First-principles data

- Mg5GaSn4 [P4/mmm]: DFT-r2SCAN hyperbolic bandwidth 0.12 eV, average imaginary part of the interband relative permittivity (800–2500 nm) 28
- FePd2Cu [P4/mmm]: MACE-MPA-0 (machine-learned potential) second-order elastic constant C44 90.68 GPa, ν (Hill average) 0.335, polycrystalline P-wave velocity 4.897 km/s, polycrystalline shear wave velocity 2.440 km/s, Debye temperature ΘD from the average sound velocity 339.0 K
- KInO2 [R-3m]: PBEsol+D4 lowest zone-center optical phonon frequency (negative if imaginary) 116.7 1/cm, relative permittivity εr (electronic contribution, averaged over directions) 3.957, n∞ (orientational average) 1.989, optical anisotropy Δn (ne − no) -0.188
- BaAgLiSe2 [Cmme]: DFT-PBEsol bulk modulus B0 45 GPa
- corundum-type Mg4Ta2O9: DFT-r2SCAN conduction band edge slope dE_c/dT at 300 K with fixed lattice parameters -0.29 meV/K, ZPR_c at fixed lattice constants -305 meV, phonon-induced CBM shift at T = 300 K in a fixed cell -342 meV
- TlSi3BO8 [P-1]: DFT-r2SCAN B 2p electron count per atom (filled states) 1.1, centroid of the occupied B 2p PDOS (E_VBM = 0) -5.65 eV, O 2p electron count per atom (filled states) 5.1, centroid of the occupied O 2p PDOS (E_VBM = 0) -3.24 eV
- In2Ga2SeS3 [Pm]: DFT-r2SCAN average S nearest-neighbor distance 2.294 Å, average Se nearest-neighbor distance 2.311 Å
- LAMOX [P1]: r2SCAN with spin–orbit coupling energy separation of the spin-split valence bands 0.00 meV, spin-splitting energy ΔE (CB) 11 meV
- K4HfS4 [P-1]: r2SCAN+rVV10 mean Bader effective charge QB of K 0.82 e, mean Bader effective charge QB of Hf 2.09 e, mean Bader effective charge QB of S -1.34 e
- Tl2Pb2Se3 [C2/m]: r2SCAN+rVV10 energy above hull (E_hull) 32 meV/atom, cohesive energy 3.25 eV/atom, ρ 8.29 g/cm³, formation enthalpy with spin-orbit coupling -0.452 eV/atom
- Ca3GeS4 [Pmm2]: DFT-r2SCAN electron–LO-phonon coupling constant αe 2.68, polaron binding energy for electrons 79 meV, mean longitudinal optical phonon energy 28 meV
- CuFe3(PO4)4 [Pm]: r2SCAN+U closest P–O contact distance 1.50 Å, closest Cu–O contact distance 1.80 Å, closest Fe–O contact distance 1.90 Å
- Li2PbGeS4 [I-42m]: DFT-r2SCAN energy above hull (E_hull) 0.0 meV/atom, cohesive energy 3.66 eV/atom, ρ 4.18 g/cm³, formation enthalpy with spin-orbit coupling -0.918 eV/atom [observed: density 4.244 g/cm³ (tetragonal, 173 K, calculated from X-ray cell)]
- RbCd(NO2)3 [R3]: DFT-r2SCAN (remark: signs depend on the cell's orientation) r33^el 3.84 pm/V, r13^el 1.36 pm/V, r51^el 1.36 pm/V, r41^el 0.00 pm/V, r11^el -0.15 pm/V, r22^el 0.16 pm/V
- Sr4RuO6 [R-3c], at 300 K: DFT-r2SCAN a-axis phonon thermal conductivity κph 3.9 W/(m K), κL along b 3.9 W/(m K), κL,c 5.0 W/(m K)
- K2FeP2S6 [P21/c]: DFT-r2SCAN cell volume per atom 24.6 Å³ per atom [observed: volume 24.28 Å³/atom (diffraction)]
- strontium yttrium oxide [Cmcm], electron carriers: r2SCAN with spin–orbit coupling thermoelectric power (TEP) at 600 K with doping of 1e+18 per cubic centimetre -554 μV/K, thermoelectric power (TEP) at 600 K with doping of 1e+19 per cubic centimetre -357 μV/K, thermoelectric power (TEP) at 600 K with doping of 1e+20 per cubic centimetre -171 μV/K, thermoelectric power (TEP) at 600 K with doping of 1e+21 per cubic centimetre -50 μV/K
- nickel tetrafluoride [C2/m]: r2SCAN+U+rVV10 conduction-band mass along the layers 3.7 mₑ, density of states effective mass for electrons 2.0 mₑ, effective density of states for electrons at T = 300 K 6.9e+19 cm^-3, energy offset of the next same-spin conduction band 1.38 eV, separation between Ec↑ and Ec↓ 0.03 eV, hole effective mass mp* 8.0 mₑ
- Y4RuTe3 [Cmmm]: r2SCAN+rVV10 450 nm reflectance 31 %, 550 nm reflectance 42 %, 633 nm reflectance 37 %, 650 nm reflectance 36 %
- Zn2Ge2As3P [C2]: DFT-r2SCAN averaged Zn self-IFC 110 N/m, averaged Ge self-IFC 193 N/m, averaged As self-IFC 175 N/m, averaged P self-IFC 184 N/m
- Na2AgPSe4 [I-4]: r2SCAN+rVV10 calculated bandgap 1.27 eV
- Ag2PtF6(10-11) surface [R-3], F-terminated, with Ag beneath: r2SCAN+rVV10 surface energy σ 0.37 J/m2
- NaCl-type yttrium monophosphide: DFT-r2SCAN room-temperature resistivity 38.0 micro-ohm cm
- MnPSe3 [R-3]: PBE+U cell volume per atom 28.0 Å³ per atom
- GeSb2Se4 [R3m]: r2SCAN+rVV10 Ge 4s electron count per atom (filled states) 1.8, centroid of the occupied Ge 4s PDOS (E_VBM = 0) -7.15 eV, Ge 4p electron count per atom (filled states) 2.0, Sb 5s electron count per atom (filled states) 1.9, centroid of the occupied Sb 5s PDOS (E_VBM = 0) -9.05 eV, Sb 5p electron count per atom (filled states) 2.5
- cubic ZnS (110)/tetragonal CuAlS2 (110) heterojunction: DFT-HSE06 barrier height for holes going from the film to the substrate -0.72 eV
- K3Tl3NiF8 [R-3m]: r2SCAN+U ΘCW -0.35 K
- Ti4MoN4 [I4/m]: DFT-r2SCAN width of the photon-energy range with indefinite permittivity 0.00 eV, chroma C* 3, lightness index L* 83, CIE a* 0.00, b* value 3, lowest of the three principal plasma energies 2.46 eV
- RuPSe(001) surface [P21/c], P-terminated, with Se beneath, from the bulk band edges: DFT-r2SCAN surface EA 4.96 eV
- YCu6O8Br [Fm-3m]: DFT-r2SCAN (remark: may be too low, without LO-TO splitting) phonon cut-off frequency ν_max 583 1/cm
- La2In2Sn [C2/m]: DFT-r2SCAN real dielectric function ε1(633 nm) 3.2, imaginary part of the dielectric function at 633 nm 18
- Cu2HgTiSe2Te2 [Fmm2]: DFT-HSE06 calculated Eg^dir 0.980 eV